Q: What does r²SCAN+rVV10 with HSE06 band edges give for Se on As's site in CdAlAsSe (space group R3m) (in the growth that favours it most)?
A: The charge-state +1 formation energy (EF at the VB maximum) is -0.75 eV, the charge-state 0 formation energy (EF at the VB maximum) is 1.24 eV and the charge-state -1 formation energy (EF at the VB maximum) is 3.69 eV.

Q: What does r2SCAN meta-GGA give for a Tc2PdPt8(100) slab (space group C2/m, No. 12)?
A: The surface energy is 1.9 J/m².

Task: estimate the r²SCAN+rVV10 result for Sr3TeS2 (space group Immm, No. 71).
Answer: elastic stiffness constant C44 20.7 GPa, elastic stiffness constant C55 46.2 GPa and elastic stiffness constant C66 22.6 GPa

Q: What does r2SCAN meta-GGA give for Tb4MgIr (space group F-43m)?
A: The density of states at the Fermi level is 0.77 per eV per atom.

Q: What does r2SCAN meta-GGA give for ScSbO4 (space group I4_1md, No. 109)?
A: The theoretical band gap is 2.0 eV.

Q: What does r²SCAN with the coupling to phonons give for Nb4AlC3 (space group P63/mmc)?
A: The Sommerfeld constant from r2SCAN with any spin-orbit coupling correction included is 7.21 mJ/(mol K²).

Q: What does HSE06 hybrid DFT give for ZnMnSeS (space group R3m)?
A: The theoretical band gap is 3.0 eV.

Task: estimate the r²SCAN+rVV10 result for a bilayer with WSSe on top of titanium nitride bromide (remark: unreliable, as it has next to no gap).
Answer: adhesion energy 13.8 meV/Å^2, vertical distance between the layers 3.55 Å and interfacial dipole shift -0.322 eV

Q: What does r2SCAN meta-GGA give for Zn substituting for Mg in BaCaMg (space group C2/m) (1 in 12)?
A: The unit-cell parameter a is 12.13 Å, the length of lattice vector b is 7.108 Å, the lattice parameter c is 7.498 Å, the doped-site bond distance d_avg, averaged over the 12 nearest neighbours is 3.828 Å and the atomic volume change ΔΩ/Ω0 is -1.254 %.

Q: What does v2-sregTM give for c-boron nitride (+2.4% strain along the [001] axis, no transverse cell relaxation)?
A: The theoretical minimum vertical band gap is 8.931 eV.
In experiments on BN (hexagonal (layered), P63/mmc), the smallest direct gap is 6.42 eV (film, 300 K, photocurrent excitation spectroscopy).

Task: estimate the r2SCAN meta-GGA result for Hf2NiAl3 (space group P6_3/mmc, No. 194).
Answer: average formation energy E_f for a vacancy set 2.27 eV

Task: estimate the r²SCAN+rVV10 result for C14H12CoN4O5 (space group C2/m, No. 12).
Answer: minimum Co–O interatomic distance 2.06 Å

Q: What does r2SCAN meta-GGA give for Ba2InGa3Sn4 (space group P-4m2, No. 115)?
A: The reflectivity (450 nm) is 63 %, the reflectivity (550 nm) is 61 %, the reflectivity (633 nm) is 58 % and the reflectivity (650 nm) is 58 %.

Task: estimate the r2SCAN meta-GGA result for YAu4GaAl2 (space group R-3m, No. 166).
Answer: optical dielectric constant (real part, 633 nm) -5.4 and optical dielectric constant (imaginary part, 633 nm) 25

Q: What does SevenNet-l3i5 (machine-learned potential) give for MgLa2 (space group Cmcm) (-1% biaxial strain in the (001) plane)?
A: The lowest ω_opt(Γ) (< 0 if imaginary) is 21.25 cm-1.

Q: What does r²SCAN+rVV10 with HSE06 band edges give for Te on Sb's site in LaSb3Te6 (space group P21/m) (site 2e at 0.95 0.25 0.69)?
A: The PL FWHM (300 K, hole capture, initial charge 0) is 0.24 eV.

Q: What does r²SCAN+rVV10 give for a cadmium chloride (0001)/magnesium silicon arsenide (110) stack?
A: The ideal work of separation is 0.160 J/m², the shortest interfacial contact distance is 3.44 Å and the interface dipole (ID) is -0.189 eV.

Q: What does r2SCAN meta-GGA give for CaMgGeO4 (space group Pnma) (at 600 K)?
A: The upper cut-off frequency enclosing 50% of the integrated spectral thermal conductivity κ(ω) is 71 cm-1 and the upper cut-off frequency enclosing 90% of the integrated spectral thermal conductivity κ(ω) is 191 cm-1.

Q: What does r²SCAN+U give for SrNi3(CO3)4 (space group R32, No. 155)?
A: The average volume of strontium atoms by Bader partitioning is 15.7 Å³, the average volume of nickel atoms by Bader partitioning is 9.0 Å³, the average volume of carbon atoms by Bader partitioning is 2.9 Å³ and the average volume of oxygen atoms by Bader partitioning is 12.6 Å³.

Q: What does r²SCAN with HSE06 band edges give for a hafnium substitutional on neodymium in Nd(IO3)3 (neodymium(III) iodate) (space group P2_1/c, No. 14) (remark: 4f levels left out)?
A: The (1+/1−) CTL above the VBM is 3.12 eV and the (1+/1−) CTL below the CBM is 1.79 eV.

Task: estimate the r2SCAN meta-GGA result for Mn3Pd3Pt2 (space group Cmmm, No. 65).
Answer: Mn-projected spin moment magnitude from a calculation with spin-orbit coupling 4.08 Bohr magnetons and total spin magnetic moment with spin-orbit coupling 4.26 μB per formula unit

Task: estimate the DFT (PBEsol) result for Y3Ni2Ag3 (space group P-62m, No. 189) ((0001) in-plane biaxial strain of +2%).
Answer: V/N 20 Å³ per atom

Task: estimate the HSE06 hybrid DFT result for Cu2SiO4 (space group I-42d) (remark: doubtful).
Answer: V/N 11 Å³ per atom

Task: estimate the GW (G₀W₀@r²SCAN) result for SbInO3 (space group Pnma, No. 62) (shear strain of +2.4% between the [010] and [001] directions).
Answer: theoretical band gap 2.9 eV

Task: estimate the r2SCAN meta-GGA result for RbSi (rubidium monosilicide) (space group I4_1/acd, No. 142).
Answer: shear modulus μ 10.0 GPa, Young's modulus E 25.1 GPa, Poisson's ratio 0.26, calculated density 2.81 g/cm3, incompressibility K 17.1 GPa and A^U 0.07

Q: What does r2SCAN meta-GGA give for YAgIn3 (space group I4mm)?
A: The volume-normalised absorption cross-section of a small spherical particle in water over 400–700 nm is 10 μm²/μm³ and the volume-normalised absorption cross-section of a small spherical particle in water over 700–1350 nm is 3.7 μm²/μm³.

Task: estimate the SCAN result for BaTlO3 (space group Pm-3m, No. 221).
Answer: formation energy -1.5 eV per atom

Task: estimate the r²SCAN+U result for KV(HPO3)2 (space group Cmc21).
Answer: shear modulus μ 29.5 GPa, Young's modulus E 75.2 GPa, Poisson's ratio 0.27, calculated density 2.75 g/cm3, incompressibility K 42.1 GPa and A^U 3.2

Q: What does r2SCAN meta-GGA give for SrIr4Ge6 (space group I-42m, No. 121)?
A: The reflectivity (450 nm) is 48 %, the reflectivity (550 nm) is 46 %, the reflectivity (633 nm) is 44 % and the reflectivity (650 nm) is 43 %.

Task: estimate the r2SCAN meta-GGA result for the (101) surface of K2ZnS2 (space group Ibam).
Answer: surface energy 0.4 J/m²

Q: What does HSE06 hybrid DFT give for IrCu2Ga (space group P4/mmm, No. 123) (remark: doubtful: differences from other cells or methods may come from unequal k-meshes, smearings or other settings)?
A: The lowest ω_opt(Γ) (< 0 if imaginary) is 139.8 cm-1.

Task: estimate the r²SCAN+U result for Mn2VF8 (space group I-42m, No. 121) (remark: elastically unstable).
Answer: elastic stiffness constant C11 100 GPa, elastic stiffness constant C12 163 GPa, elastic stiffness constant C13 90.1 GPa, elastic stiffness constant C33 185 GPa, elastic stiffness constant C44 22.0 GPa and elastic stiffness constant C66 67.8 GPa